Compound & Space group & Method & Result & observed \\
\hline
rhombohedral Cs2TiB2O6 & R-3m & HSE06 & theoretical minimum direct band gap 3.67 eV; theoretical SOC-corrected band gap 3.67 eV & - \\
orthorhombic SnCaSr & Pnma & GW (G0W0@r²SCAN) & theoretical minimum direct band gap 0.84 eV; Z(VBM) 0.73; QP weight at the CBM 0.74; theoretical SOC-corrected band gap 0.80 eV; theoretical minimum direct band gap with spin-orbit coupling 0.80 eV & - \\
tetragonal MgCaCs2As2 & P-4m2 & HSE06 & theoretical minimum direct band gap 2.07 eV; theoretical SOC-corrected band gap 1.89 eV & - \\
chalcopyrite magnesium silicon phosphide & - & rVV10 & theoretical minimum direct band gap 1.45 eV & band gap = 2.2 eV \\
rhombohedral RhSe6Cl3 & R-3c & HSE06 & theoretical minimum direct band gap 2.74 eV; theoretical SOC-corrected band gap 2.45 eV; theoretical minimum direct band gap with spin-orbit coupling 2.54 eV & - \\
tetragonal NbCrF6 & I4/mmm & HSE06 & theoretical minimum direct band gap 2.50 eV & - \\
tetragonal TaLi2NaO4 & I-42m & r²SCAN & theoretical minimum direct band gap 6.20 eV; theoretical SOC-corrected band gap 5.52 eV & - \\
orthorhombic InLaS3 & Pnma & r²SCAN+rVV10 & theoretical minimum direct band gap 1.52 eV & - \\